{"compound": "Cr2FeV", "space_group": "F-43m, cubic", "method": "r²SCAN", "unscreened plasma energy of free electrons [eV]": 3.57, "lowest plasmon [eV]": 15.95, "sunlight absorbed by an opaque piece [%]": 42, "daylight through a 10 nm film [%]": 16, "mean interband ε2 from 800 to 2500 nm": 34}
{"compound": "Cu3Mo", "space_group": "Pmmn, orthorhombic", "method": "GGA-PBEsol", "formation energy [eV per atom]": 0.34}
{"compound": "Ca5FP3", "space_group": "P6_3/mcm, hexagonal", "method": "r²SCAN", "mean Bader basin volume (Ca) [Å³]": 13.8, "mean Bader basin volume (P) [Å³]": 35.8, "mean Bader basin volume (F) [Å³]": 14.9}
{"compound": "P-3m1 Ge2Sb2Te5(0001) on P21/c As2S3(010)", "method": "r2SCAN+rVV10 with HSE06 band edges", "valence offset (film less substrate) [eV]": 1.35, "conduction offset (film less substrate) [eV]": -1.03}
{"compound": "Sc2Pd5In", "space_group": "Pbam", "method": "r²SCAN", "absorption of a small sphere in water (400 to 700 nm) [μm²/μm³]": 12, "absorption of a small sphere in water (700 to 1350 nm) [μm²/μm³]": 4.0}
{"compound": "PS4Y", "space_group": "I4_1/acd, tetragonal", "method": "r²SCAN", "electron Frohlich coupling": 2.79, "electron polaron binding [meV]": 88, "hole Frohlich coupling": 2.12, "hole polaron binding [meV]": 66, "hole polaron mass [m_e]": 1.7, "mean longitudinal polar phonon [meV]": 30}
{"compound": "GeO5PbSr", "space_group": "P-1, triclinic", "method": "r²SCAN", "density [g/cm³]": 6.47, "energy above competing phases [meV/atom]": -15, "cohesive energy [eV/atom]": 4.79}
{"compound": "ordered SnSe0.5S0.5", "space_group": "Pmn2_1, orthorhombic", "system": "evaluated at temperature T = 300 K", "method": "r2SCAN+rVV10", "lattice thermal conductivity (a) [W/(m K)]": 3.0, "lattice thermal conductivity (b) [W/(m K)]": 0.81, "lattice thermal conductivity (c) [W/(m K)]": 1.5}
{"compound": "As2Bi3La6Sb", "space_group": "C2/m, monoclinic", "method": "r2SCAN+rVV10", "remark": "metallic, and in good metals electrons carry most of the heat", "bulk over shear modulus": 1.70, "longitudinal sound speed [km/s]": 3.85, "transverse sound speed [km/s]": 2.21, "mean sound speed [km/s]": 2.45, "Debye temperature [K]": 226, "minimum lattice thermal conductivity [W/(m K)]": 0.44}
{"compound": "AgBa2Ga2O6", "space_group": "C2/m, monoclinic", "method": "WC", "remark": "doubtful: it includes the strain energy of another functional's geometry", "formation energy [eV per atom]": -1.88}
{"compound": "SrZrPt", "space_group": "P4/nmm", "method": "r²SCAN", "interband ε2 (3 eV)": 8.7, "interband ε2 (5 eV)": 7.0}
{"compound": "Fe2IrPt9", "space_group": "P4/mmm, tetragonal", "method": "r²SCAN", "mean Bader basin volume (Fe) [Å³]": 9.5, "mean Bader basin volume (Ir) [Å³]": 15.0, "mean Bader basin volume (Pt) [Å³]": 15.9}
{"compound": "OZn (10-10) surface", "space_group": "P6_3mc, hexagonal", "system": "top layer OZn, then OZn, from the bulk band edges", "experiment": "OZn (zincite, P63mc): surface ionisation energy 7.8 eV (film, nanostructure, nanocrystalline coating, surface not cleaned in vacuum, XPS valence band edge)", "method": "r²SCAN", "surface ionization energy [eV]": 6.09}
{"compound": "Al3Ga4P7", "space_group": "Imm2, orthorhombic", "system": "neutral Al monovacancy (V_{Al}) (site 2 of 2), 28-atom simulation cell", "method": "r2SCAN+D3(BJ)-ATM", "remark": "doubtful: the moment doesn't fit the electron count, so bands are partly filled on this k-mesh", "net spin moment of the cell [μB]": 2, "largest spin moment on one atom [μB]": 0.373}
{"compound": "CHf3N3Ru", "space_group": "Pm-3m, cubic", "method": "SG4", "lowest optical phonon at the zone centre (negative if imaginary) [cm⁻¹]": -120.7}
{"compound": "GeSi2O6", "space_group": "C2/c", "system": "interstitial O", "method": "HSE", "transition level above valence band (+1/0) [eV]": 1.25, "transition level below conduction band (+1/0) [eV]": 5.38, "transition level above valence band (0/-1) [eV]": 3.94, "transition level below conduction band (0/-1) [eV]": 2.69, "transition level above valence band (-1/-2) [eV]": 4.30, "transition level below conduction band (-1/-2) [eV]": 2.33}
{"compound": "Mn3V2Si3O12", "space_group": "Ia-3d", "system": "neutral O vacancy, O-rich", "method": "r2SCAN+U", "formation energy [eV]": 5.88}
{"compound": "PS2Ti2", "space_group": "R-3m, rhombohedral", "method": "r2SCAN+rVV10", "interband ε2 (0.5 eV)": 19, "interband ε2 (0.75 eV)": 21, "interband ε2 (1 eV)": 22, "interband ε2 (1.25 eV)": 15, "interband ε2 (1.5 eV)": 11, "interband ε2 (2 eV)": 10}
{"compound": "Li5SbSe4", "space_group": "Immm, orthorhombic", "system": "Sb-121 Moessbauer spectrometry", "method": "r²SCAN", "isomer shift against InSb (Sb) [mm/s]": -8.42, "quadrupole coupling (Sb) [mm/s]": -1.20, "field gradient Vzz (Sb) [×10²¹ V/m²]": 2.74, "field gradient's asymmetry (Sb)": 0.51}
{"compound": "ZnTe", "space_group": "P6422", "experiment": "ZnTe (F-43m): electron mass 0.12 m_e (weighted average over directions), electron mass 0.13 m_e", "method": "r2SCAN+rVV10", "electron mass (in the ab plane) [m_e]": 0.26, "electron mass (along c) [m_e]": 0.12}
{"compound": "Cu5NiPt2", "space_group": "I4/mmm, tetragonal", "system": "(100) biaxial strain, ε = -2%", "method": "EAM (force field)", "lowest optical phonon at the zone centre (negative if imaginary) [cm⁻¹]": 65.74}
{"compound": "La4NiPt2", "space_group": "C2/m, monoclinic", "method": "r²SCAN", "permittivity at 633 nm (ε1)": -0.93, "permittivity at 633 nm (ε2)": 16}
{"compound": "Rb4NaMg3F12", "space_group": "Im-3m", "method": "r²SCAN", "interband ε2 (0.5 eV)": 0.64, "interband ε2 (0.75 eV)": 0.44, "interband ε2 (1 eV)": 0.34, "interband ε2 (1.25 eV)": 0.14, "interband ε2 (1.5 eV)": 0.04, "interband ε2 (2 eV)": 0.02}
{"compound": "F8NiTi", "space_group": "Cmm2, orthorhombic", "system": "ISPIN = 1", "method": "r2SCAN+rVV10", "density [g/cm³]": 3.74, "cohesive energy [eV/atom]": 4.30}